DFT results

At the r2SCAN+rVV10 level, La5Sb2AsN (P4/mmm, No. 123) shows a bulk modulus K of 69 GPa.
According to r2SCAN+rVV10, CdSnAs2 (P3m1) has a bulk modulus K of 54 GPa.
At the r²SCAN level, intermetallic Ti3Mn8Al (P3m1, No. 156) shows a bulk modulus K of 75 GPa.
At the r2SCAN+rVV10 level, Ge2Te3 (P-1, No. 2) shows a bulk modulus K of 13 GPa.
At the r²SCAN level, intermetallic VNi5Zn2 (I4/mmm, No. 139) shows a bulk modulus K of 199 GPa.
At the r²SCAN level, MoAl4 (Cm) shows a bulk modulus K of 119 GPa.
According to MS2, normal spinel MgAl2O4 has a bulk modulus K of 200 GPa. As measured, it has a bulk modulus of 193 GPa (normal spinel, literature compression study).
At the RPA level, the gallium phosphide GaP (structure relaxed at the r²SCAN level) shows a bulk modulus K of 92 GPa. Experiment gives it a bulk modulus of 90 GPa (zincblende, 300 K).
According to GGA-PBEsol, YB2C4 (Ibam, No. 72) has a bulk modulus K of 174 GPa.
According to r²SCAN, the nickel gallium chromium sulfide NiGaCr4S8 (F-43m, No. 216) has a bulk modulus K of 93 GPa.
According to r²SCAN, the calcium platinum boride CaPt6B2 (P6/mmm, No. 191) has a bulk modulus K of 181 GPa.
At the r²SCAN level, HfCrB4 (Cmmm) shows a bulk modulus K of 257 GPa.
At the r²SCAN level, intermetallic LaCoGa5 (P4/mmm, No. 123) shows a bulk modulus K of 85 GPa.
According to r²SCAN, Na4UO5 (I4/m) has a bulk modulus K of 58 GPa.
According to r2SCAN+rVV10, Ga2TeSe (P-6m2, No. 187) has a bulk modulus K of 29 GPa.
At the r2SCAN+U level, the zinc tin vanadium oxide ZnSn2VO6 (R3, No. 146) shows a bulk modulus K of 170 GPa.
At the r²SCAN level, intermetallic Co7Pt (Fm-3m, No. 225) shows a bulk modulus K of 209 GPa.
According to r2SCAN+U, TbCrO4 (I4122) has a bulk modulus K of 141 GPa.
At the r2SCAN+rVV10 level, CsErS2 (R-3m) shows a bulk modulus K of 50 GPa.
According to PET-OMAD-S (machine-learned potential), Sc3AgAl3Ge2 (P-62m) has a bulk modulus K of 92 GPa.
At the r²SCAN level, the lanthanum silver silicide La2AgSi (P2_1/m, No. 11) shows a bulk modulus K of 56 GPa.
According to r²SCAN, Sc3Cu2Si4 (C2/m) has a bulk modulus K of 116 GPa.
According to GGA-PBEsol, Tl2MnSiTe4 (I-42m) has a bulk modulus K of 28 GPa.
At the r²SCAN level, Hf2NiPdCu2Al2 (P-4m2) shows a bulk modulus K of 160 GPa.